First-principles data

## SrCuP (P-6m2, hexagonal)
DFT-PBEsol results
lowest optical phonon at the zone centre (negative if imaginary): 131.1 cm⁻¹
mean linear thermal expansion coefficient at 300 K: 13.16 10⁻⁶/K
thermal expansion coefficient across the c axis at 300 K: 11.69 10⁻⁶/K
thermal expansion coefficient along the c axis at 300 K: 16.10 10⁻⁶/K
mean Grüneisen parameter at 300 K: 1.475
heat capacity at constant pressure at 300 K: 71.85 J/(mol K)

## C54 TiSi2
r2SCAN, harmonic results
ratio of the lowest phonon gap's upper edge to its lower (1 if there is no gap) by r2SCAN: 1
zero-point energy by r2SCAN: 52.3 meV per atom
vibrational entropy at 298 K by r2SCAN: 61.2 J/(mol K)
measured: standard entropy 61.1 J/(mol K) (298.15 K)

## MoGa3 (Pm-3m, cubic)
PBEsol+DMFT results
electronic heat capacity coefficient γ: 18.280 mJ/(mol K²)

## IrRh (P-6m2)
PET-OMAD-S (machine-learned potential) results
lowest optical phonon at the zone centre (negative if imaginary): 149.1 cm⁻¹
mean linear thermal expansion coefficient at 300 K: 8.089 10⁻⁶/K
thermal expansion coefficient across the c axis at 300 K: 6.729 10⁻⁶/K
thermal expansion coefficient along the c axis at 300 K: 10.81 10⁻⁶/K
mean Grüneisen parameter at 300 K: 2.817
heat capacity at constant pressure at 300 K: 48.30 J/(mol K)

## Ag2Pd2SnSb (P4mm, tetragonal)
PBEsol+DMFT results
electronic heat capacity coefficient γ: 5.382 mJ/(mol K²)

## Ti2FeCo (Fm-3m, cubic)
DFT (r2SCAN) results
energy above hull: 0.0 meV/atom
cohesive energy: 5.01 eV/atom
states at Fermi level: 0.44 per eV per atom
unenhanced Sommerfeld coefficient: 4.20 mJ/(mol K²)
density: 6.60 g/cm³

## Ta3Ru2Rh (P4/mmm)
DFT (r2SCAN) results
energy above hull: 70 meV/atom
cohesive energy: 7.37 eV/atom
states at Fermi level: 0.62 per eV per atom
unenhanced Sommerfeld coefficient: 8.76 mJ/(mol K²)
density: 14.86 g/cm³
formation energy with spin-orbit coupling: -0.400 eV/atom

## BaCdAs2O7 (P-1, triclinic)
DFT (r2SCAN) results
vibrational entropy (50 K): 29 J/(mol K)
vibrational entropy (100 K): 82 J/(mol K)
vibrational entropy (200 K): 179 J/(mol K)
vibrational entropy (298 K): 255 J/(mol K)
vibrational entropy (600 K): 417 J/(mol K)
vibrational entropy (1000 K): 550 J/(mol K)

## NiTe5 (Cmmm, orthorhombic)
PBEsol+DMFT results
electronic heat capacity coefficient γ: 7.758 mJ/(mol K²)

## Mg6ZnGa2 (Immm, orthorhombic)
DFT (r2SCAN) results
energy above hull: 87 meV/atom
cohesive energy: 1.99 eV/atom
states at Fermi level: 0.44 per eV per atom
unenhanced Sommerfeld coefficient: 9.36 mJ/(mol K²)
density: 2.91 g/cm³

## Mg5Ag4 (P6_3/mcm, hexagonal)
DFT (r2SCAN) results
energy above hull: 37 meV/atom
cohesive energy: 2.38 eV/atom
states at Fermi level: 0.23 per eV per atom
unenhanced Sommerfeld coefficient: 4.86 mJ/(mol K²)
density: 5.45 g/cm³

## hexagonal close-packed Pb, relaxed from hcp
PET-OMAD-S (machine-learned potential) results
entropy at 298.15 K: 66.06 J/(mol K)
measured: Pb (Fm-3m): standard entropy 15.5 cal/(mol K) (298 K, heat capacity integration)

## Cu2HgGeSeS3 (Cm, monoclinic)
r2SCAN, harmonic results
ratio of the lowest phonon gap's upper edge to its lower (1 if there is no gap) by r2SCAN: 1.06
zero-point energy by r2SCAN: 33.0 meV per atom
vibrational entropy at 298 K by r2SCAN: 284.0 J/(mol K)

## YFe2Ga2C (P4/mmm, tetragonal)
PBEsol+DMFT results
electronic heat capacity coefficient γ: 18.552 mJ/(mol K²)

## Sr6Bi2NSe (P2_1/c, monoclinic)
r2SCAN+rVV10 results
energy above hull: 110 meV/atom
cohesive energy: 3.64 eV/atom
states at Fermi level: 0.48 per eV per atom
unenhanced Sommerfeld coefficient: 11.3 mJ/(mol K²)
density: 5.20 g/cm³
formation energy with spin-orbit coupling: -1.201 eV/atom

## TiW2N3 (R32, rhombohedral)
PBEsol+DMFT results
electronic heat capacity coefficient γ: 5.646 mJ/(mol K²)

## SrLa2Pt (R3m, rhombohedral)
DFT (r2SCAN) results
energy above hull: 64 meV/atom
cohesive energy: 4.46 eV/atom
states at Fermi level: 0.95 per eV per atom
unenhanced Sommerfeld coefficient: 8.92 mJ/(mol K²)
density: 5.73 g/cm³
formation energy with spin-orbit coupling: -0.613 eV/atom

## LaScNi10 (Pmmm, orthorhombic)
DFT (r2SCAN) results
energy above hull: 13 meV/atom
cohesive energy: 4.78 eV/atom
states at Fermi level: 0.72 per eV per atom
unenhanced Sommerfeld coefficient: 20.4 mJ/(mol K²)
density: 8.05 g/cm³

## B2 VRu (Pm-3m, cubic)
DFT (r2SCAN) results
energy above hull: 17 meV/atom
cohesive energy: 5.80 eV/atom
states at Fermi level: 0.97 per eV per atom
unenhanced Sommerfeld coefficient: 4.60 mJ/(mol K²)
density: 9.38 g/cm³

## non-crystalline Hf28.5Al5.8O65.7
r2SCAN+rVV10 results
remark: a learned potential made the glass
vibrational entropy at 300 K: 2.30 k_B per atom
zero-point energy: 71.2 meV/atom

## YTiCo4 (F-43m)
DFT (r2SCAN) results
energy above hull: 132 meV/atom
cohesive energy: 4.71 eV/atom
states at Fermi level: 0.72 per eV per atom
unenhanced Sommerfeld coefficient: 10.20 mJ/(mol K²)
density: 7.37 g/cm³

## W2B (I4/mcm, tetragonal)
DFT (r2SCAN) results
energy above hull: 0.0 meV/atom
cohesive energy: 7.64 eV/atom
states at Fermi level: 0.54 per eV per atom
unenhanced Sommerfeld coefficient: 3.81 mJ/(mol K²)
density: 17.09 g/cm³
formation energy with spin-orbit coupling: -0.259 eV/atom
measured: Sommerfeld coefficient 5.19 mJ/(mol K²), density 17.14 g/cm³ (γ, tetragonal), formation enthalpy -87 kJ/mol (single crystal)

## MnP-type NiSi (Pnma, orthorhombic), bands: pbesol
PBEsol+Gutzwiller results
mass enhancement by the Gutzwiller approximation: 1.02
electronic heat capacity coefficient γ by the Gutzwiller approximation, per formula unit: 1.0 mJ/(mol K²)
root-mean-square local moment along one axis by the Gutzwiller approximation, on the most magnetic site: 0.81 μB
measured: Sommerfeld coefficient 1.73 mJ/(mol K²)

## RuSi2 (P4/mmm)
PBEsol+DMFT results
electronic heat capacity coefficient γ: 1.926 mJ/(mol K²)

## M-fergusonite SmNbO4
DFT (r2SCAN) results
vibrational entropy (50 K): 7.8 J/(mol K)
vibrational entropy (100 K): 30.6 J/(mol K)
vibrational entropy (200 K): 79.8 J/(mol K)
vibrational entropy (298 K): 121.2 J/(mol K)
vibrational entropy (600 K): 210.6 J/(mol K)
vibrational entropy (1000 K): 283.2 J/(mol K)

## ordered Mg0.75Zn0.25 (Cmcm, orthorhombic)
DFT (r2SCAN) results
energy above hull: 10 meV/atom
cohesive energy: 1.70 eV/atom
states at Fermi level: 0.34 per eV per atom
unenhanced Sommerfeld coefficient: 0.80 mJ/(mol K²)
density: 2.88 g/cm³
measured: Mg0.75Zn0.25 (amorphous): density 2.65 g/cm³ (metallic glass)

## Ba6AuGa2N (P21/c)
DFT (r2SCAN) results
energy above hull: 74 meV/atom
cohesive energy: 3.09 eV/atom
states at Fermi level: 0.40 per eV per atom
unenhanced Sommerfeld coefficient: 9.4 mJ/(mol K²)
density: 5.11 g/cm³
formation energy with spin-orbit coupling: -0.472 eV/atom

## YRh2Zn3 (Cmcm)
DFT (r2SCAN) results
energy above hull: 45 meV/atom
cohesive energy: 3.78 eV/atom
states at Fermi level: 0.44 per eV per atom
unenhanced Sommerfeld coefficient: 6.18 mJ/(mol K²)
density: 8.04 g/cm³

## V4TaC5 (I4/m, tetragonal)
PBEsol+DMFT results
electronic heat capacity coefficient γ: 16.18 mJ/(mol K²)

## Hf2O (P-3m1, trigonal)
DFT (r2SCAN) results
entropy at 298.15 K: 90.45 J/(mol K)

## non-crystalline Hf22.7Lu12.8O64.5
r2SCAN+rVV10 results
remark: a learned potential made the glass
vibrational entropy at 300 K: 2.60 k_B per atom
zero-point energy: 64.1 meV/atom

## Hf5Te4 (I4/m, tetragonal)
DFT (r2SCAN) results
energy above hull: 27 meV/atom
cohesive energy: 5.26 eV/atom
states at Fermi level: 0.58 per eV per atom
unenhanced Sommerfeld coefficient: 12.33 mJ/(mol K²)
density: 10.69 g/cm³
formation energy with spin-orbit coupling: -0.714 eV/atom